## α-AgSbS2 (space group C2/c), T/K = 300
r²SCAN results
lattice thermal conductivity: 0.70 W/(m K)
isotopically pure lattice thermal conductivity: 0.70 W/(m K)
lattice thermal conductivity in 100 nm grains: 0.57 W/(m K)
lattice thermal diffusivity: 0.43 mm²/s
isochoric heat capacity: 1.60 MJ/(m³ K)
heat capacity weighted anharmonic linewidth percent of frequency: 4.2
experimental value: AgSbS2 (alloy, Fm-3m): thermal conductivity = 0.4 W/(m K) (300 K)

## RbYTe2 (space group P6_3/mmc), T/K = 600
r2SCAN+rVV10 results
lattice thermal conductivity: 1.3 W/(m K)
isotopically pure lattice thermal conductivity: 1.3 W/(m K)
lattice thermal conductivity in 100 nm grains: 1.1 W/(m K)
lattice thermal diffusivity: 1.2 mm²/s
isochoric heat capacity: 1.12 MJ/(m³ K)
heat capacity weighted anharmonic linewidth percent of frequency: 3.3

## ZnInGaS4 (space group I-4), T/K = 600
r²SCAN results
lattice thermal conductivity (a): 4.1 W/(m K)
lattice thermal conductivity (b): 4.1 W/(m K)
lattice thermal conductivity (c): 5.4 W/(m K)

## CdCl2-type CoCl2, T/K = 600
r2SCAN+U+rVV10 results
lattice thermal conductivity: 2.7 W/(m K)
isotopically pure lattice thermal conductivity: 2.8 W/(m K)
lattice thermal conductivity in 100 nm grains: 2.4 W/(m K)
lattice thermal diffusivity: 1.4 mm²/s
isochoric heat capacity: 1.95 MJ/(m³ K)
heat capacity weighted anharmonic linewidth percent of frequency: 7.0

## SnS2 (space group Fd-3m), T/K = 600
r²SCAN results
lattice thermal conductivity: 3.2 W/(m K)
isotopically pure lattice thermal conductivity: 3.2 W/(m K)
lattice thermal conductivity in 100 nm grains: 2.1 W/(m K)
lattice thermal diffusivity: 1.9 mm²/s
isochoric heat capacity: 1.70 MJ/(m³ K)
heat capacity weighted anharmonic linewidth percent of frequency: 4.2

## Mn4P6ON12 (space group I-43m), T/K = 600
r²SCAN results
lattice thermal conductivity: 13 W/(m K)
isotopically pure lattice thermal conductivity: 14 W/(m K)
lattice thermal conductivity in 100 nm grains: 6.2 W/(m K)
lattice thermal diffusivity: 4.4 mm²/s
isochoric heat capacity: 2.97 MJ/(m³ K)
heat capacity weighted anharmonic linewidth percent of frequency: 1.8

## Ce4N2Se3 (space group C2/c), T/K = 300
r²SCAN results
lattice thermal conductivity: 2.3 W/(m K)
isotopically pure lattice thermal conductivity: 2.3 W/(m K)
lattice thermal conductivity in 100 nm grains: 1.6 W/(m K)
lattice thermal diffusivity: 1.4 mm²/s
isochoric heat capacity: 1.58 MJ/(m³ K)
heat capacity weighted anharmonic linewidth percent of frequency: 1.2

## ordered Mg0.75Hg0.25Se (space group Pmn2_1), T/K = 300
r2SCAN+rVV10 results
lattice thermal conductivity (a): 2.2 W/(m K)
lattice thermal conductivity (b): 1.8 W/(m K)
lattice thermal conductivity (c): 2.5 W/(m K)

## Ca7CuPt2O12 (space group C2), T/K = 600
r²SCAN results
lattice thermal conductivity: 1.8 W/(m K)
isotopically pure lattice thermal conductivity: 1.8 W/(m K)
lattice thermal conductivity in 100 nm grains: 1.7 W/(m K)
lattice thermal diffusivity: 0.58 mm²/s
isochoric heat capacity: 3.11 MJ/(m³ K)
heat capacity weighted anharmonic linewidth percent of frequency: 5.9

## Ba7Ge(BO3)6 (space group R-3), at 300 K
r²SCAN results
lattice thermal conductivity: 1.2 W/(m K)
isotopically pure lattice thermal conductivity: 1.2 W/(m K)
lattice thermal conductivity in 100 nm grains: 1.0 W/(m K)
lattice thermal diffusivity: 0.61 mm²/s
isochoric heat capacity: 1.98 MJ/(m³ K)
heat capacity weighted anharmonic linewidth percent of frequency: 3.1

## KNaZnO2 (space group C2/c), T/K = 300
r²SCAN results
lattice thermal conductivity (a): 1.9 W/(m K)
lattice thermal conductivity (b): 1.0 W/(m K)
lattice thermal conductivity (c): 2.2 W/(m K)

## SrVSeO6 (space group P-31c), T/K = 300
r²SCAN results
lattice thermal conductivity: 4.4 W/(m K)
isotopically pure lattice thermal conductivity: 4.5 W/(m K)
lattice thermal conductivity in 100 nm grains: 3.4 W/(m K)
lattice thermal diffusivity: 1.9 mm²/s
isochoric heat capacity: 2.39 MJ/(m³ K)
heat capacity weighted anharmonic linewidth percent of frequency: 3.5

## MgTiSiO5 (space group Cc), T/K = 600
r²SCAN results
lattice thermal conductivity (a): 2.5 W/(m K)
lattice thermal conductivity (b): 3.1 W/(m K)
lattice thermal conductivity (c): 2.7 W/(m K)

## KErS2 (space group R-3m), at 300 K
r2SCAN+rVV10 results
lattice thermal conductivity: 5.5 W/(m K)
isotopically pure lattice thermal conductivity: 5.5 W/(m K)
lattice thermal conductivity in 100 nm grains: 3.7 W/(m K)
lattice thermal diffusivity: 3.5 mm²/s
isochoric heat capacity: 1.56 MJ/(m³ K)
heat capacity weighted anharmonic linewidth percent of frequency: 1.4

## Sr2CuO2I2 (space group I4/mmm), T/K = 300
r2SCAN+rVV10 results
lattice thermal conductivity: 3.4 W/(m K)
isotopically pure lattice thermal conductivity: 3.4 W/(m K)
lattice thermal conductivity in 100 nm grains: 2.4 W/(m K)
lattice thermal diffusivity: 2.0 mm²/s
isochoric heat capacity: 1.66 MJ/(m³ K)
heat capacity weighted anharmonic linewidth percent of frequency: 2.9

## Ti2C (space group Fd-3m), T/K = 600
r²SCAN results
remark: metallic, and in good metals electrons carry most of the heat; by r2SCAN, their part is 27 W/(m K) at 300 K; the lattice part leaves out scattering by electrons, so may be too high
lattice thermal conductivity: 23 W/(m K)
isotopically pure lattice thermal conductivity: 24 W/(m K)
lattice thermal conductivity in 100 nm grains: 13 W/(m K)
lattice thermal diffusivity: 8.0 mm²/s
isochoric heat capacity: 2.86 MJ/(m³ K)
heat capacity weighted anharmonic linewidth percent of frequency: 1.2